| Compound | Symmetry | System | Functional | Result | measured |
|---|---|---|---|---|---|
| V2O5 | No. 115 | - | DFT-r2SCAN | theoretical band gap 1.30 eV | V2O5 (orthorhombic alpha-V2O5, Pmmn): optical gap = 2.47 eV (powder, UV-Vis absorption) |
| Ni2Ta9S6 | No. 189 | (21-30) slab, top layer S, then S (out of TaS), half a plane of Ta, 2 Ta (out of Ta2S), NiTa, Ta, S, S, Ni and TaS | DFT-r2SCAN | workfunction 3.93 eV | - |
| Y3Ni2Ag3 | No. 189 | - | DFT-HSE06 | theoretical band gap 0.00 eV | - |
| BiSbTe2S | No. 160 | - | r2SCAN+rVV10 | K/μ 1.62; longitudinal wave velocity 2.92 km/s; speed of sound (transverse waves) 1.70 km/s; Debye-averaged speed of sound 1.88 km/s; θ_D 179 K; κ_min 0.36 W/(m K) | - |
| Ba3Sr2Au2 | C2/m | - | DFT-r2SCAN | Ba-5d N(E_F) per eV per Ba atom 0.82; Sr-4d N(E_F) per eV per Sr atom 0.59; Au-5d N(E_F) per eV per Au atom 0.025 | - |
| AgCuAl2Te4 | No. 82 | - | DFT-HSE06 | electronic part of the relative permittivity (ε_el) 7.55; refractive index n 2.75; optical birefringence 0.007; R (below E_g) 0.218; electronic polarizability α_e 37.4 Å³ per formula unit | - |
| KLuMo2O8 | No. 60 | - | DFT-r2SCAN | E_hull 0.0 meV atom⁻¹; cohesive energy 5.88 eV/atom; crystal density 4.86 g/cm^3 | - |
| Zr3Ni8Zn | No. 160 | - | DFT-r2SCAN | absorption cross section per particle volume (C_abs/V) for a small sphere immersed in water, 400 to 700 nm 14 μm²/μm³; absorption cross section per particle volume (C_abs/V) for a small sphere immersed in water, 700 to 1350 nm 3.2 μm²/μm³ | - |